{"compound": "LuOBr", "space_group": "R-3m, no. 166", "method": "PBE", "net magnetic moment μ [μB/atom]": 0.00}
{"compound": "MnTe2", "space_group": "P-3m1, no. 164", "method": "r2SCAN", "net magnetic moment μ [μB/atom]": 1.04}
{"compound": "half-Heusler LiZnAs", "space_group": "F-43m", "method": "HSE06", "calculated minimum direct band gap [eV]": 1.60, "expt.": "band gap 1.51 eV (300 K, optical absorption edge)"}
{"compound": "In(TeO3)F", "space_group": "P21/c, no. 14", "method": "r2SCAN+rVV10", "calculated minimum direct band gap [eV]": 3.60}
{"compound": "SrYS2", "space_group": "P4/nmm, no. 129", "method": "PBE", "net magnetic moment μ [μB/atom]": 0.00}
{"compound": "fluorite CaF2", "method": "PBEsol", "cell length a [Å]": 5.426, "density [g cm⁻³]": 3.245, "⟨d_NN⟩ [Å]": 2.350, "expt.": "a = 5.46 Å (cubic), density 3.18 g/cm³ (CaF2 type)"}
{"compound": "MgSO4", "space_group": "I-4, no. 82", "method": "HSE06", "calculated band gap [eV]": 7.38}
{"compound": "Te", "space_group": "Pm-3m, no. 221", "method": "PW91", "calculated band gap [eV]": 0.00, "expt.": "Te (P3221): band gap 0.33 eV"}
{"compound": "half-Heusler ScPtSb", "method": "HSE06", "calculated minimum direct band gap [eV]": 1.31}
{"compound": "Rb2O2", "space_group": "I41/amd", "method": "r2SCAN", "density [g cm⁻³]": 3.02, "E_compound − E_competing phases [meV per atom]": 131, "atomisation energy per atom [eV per atom]": 2.79, "expt.": "Rb2O2 (orthorhombic, Immm): density 3.65 g/cm³"}
{"compound": "ordered GeS0.5Te0.5", "space_group": "Cm, no. 8", "system": "V_{S}^×, 36-atom cell, chemical potentials of the pure elements", "method": "PBE", "remark": "doubtful: it includes the strain energy of another functional's geometry", "formation energy E_f [eV]": 1.67}
{"compound": "CuAl2-type FeGe2", "method": "r2SCAN", "maximum local magnetic moment [μB]": 2.08, "magnetisation μ_0M [T]": 0.00, "magnitude of the spin polarisation P at the Fermi energy [%]": 0.0, "magnetic energy difference ΔE = E_other − E_FM (lowest-energy other order) [meV per magnetic atom]": -68, "expt.": "ordered moment 1 μB (for Fe, 4.2 K, approximate)"}
{"compound": "Cs2TeO3", "space_group": "P63, no. 173", "method": "PBE", "density [g cm⁻³]": 4.34, "atomisation energy per atom [eV per atom]": 3.66}
{"compound": "LiNbO3-type ZnTiO3", "space_group": "R3c, no. 161", "system": "temperature: 300", "method": "r2SCAN", "four-phonon scattering fraction for heat-carrying modes at 300 K from the Boltzmann transport equation with r2SCAN [%]": 11, "phonon mean-free-path at a normalised accumulated thermal conductivity of 0.5 at 300 K (Peierls–Boltzmann equation, r²SCAN) [nm]": 34.2}
{"compound": "CsBa2AsH2", "space_group": "P-3m1, no. 164", "method": "r2SCAN+D3", "density [g cm⁻³]": 4.19, "E_compound − E_competing phases [meV per atom]": 71}
{"compound": "Ti2Rh6H", "space_group": "Fm-3m, no. 225", "method": "r2SCAN", "formation enthalpy [eV per atom]": -0.62}
{"compound": "AgScSe2", "space_group": "P-3m1, no. 164", "method": "HSE06", "formation enthalpy [eV per atom]": -1.28}
{"compound": "ordered Cs0.25Li0.75Cl", "space_group": "I-4m2, no. 119", "method": "r2SCAN", "maximum thickness-mode coupling k_t² for longitudinal bulk acoustic waves [%]": 1.4, "largest d_33 over all crystal orientations [pC/N]": 5.7, "highest longitudinal piezoelectric stress constant [C/m²]": 0.17, "maximum effective transverse piezoelectric coefficient e31,f [C/m²]": 0.17, "maximum piezoelectric voltage constant g_33 [mV m/N]": 116.7, "(e31,f²/ε)_max [GPa]": 0.6}
{"compound": "ZnTe", "system": "-1% biaxial strain parallel to (001)", "method": "WC", "orientationally averaged effective hole mass (harmonic average) [mₑ]": 0.181, "expt.": "unstrained ZnTe (F-43m): hole mass 0.65 m_e (298 K)"}
{"compound": "SnPb3O8", "space_group": "Immm, no. 71", "method": "PBEsol", "highest Γ-point phonon frequency of the simulation cell [cm^-1]": 647.1}
{"compound": "ordered Sc0.5In0.5N", "space_group": "P-4m2, no. 115", "system": "uniaxially strained by +2.4% along [001], zero transverse strain", "method": "PBE", "total energy per atom referenced to zero strain [meV per atom]": 4.331, "applied uniaxial stress (σ > 0 for tension) [GPa]": 3.754}
{"compound": "TiWAl6", "space_group": "P4/mmm, no. 123", "method": "r2SCAN", "phonon contribution to the resistivity at T = 300 K along the best-conducting axis [μΩ-cm]": 37.65}
{"compound": "Al3NP2", "space_group": "P3m1, no. 156", "system": "-1.6% biaxial strain parallel to (11-20)", "method": "PBEsol+D3(BJ)", "remark": "doubtful: the gap is so narrow that the bands may be crossed or inverted", "calculated minimum direct band gap [eV]": 0.111}
{"compound": "ordered W0.5Mo0.5Si2", "space_group": "Cmmm, no. 65", "method": "LDA", "formation enthalpy [eV per atom]": -0.51}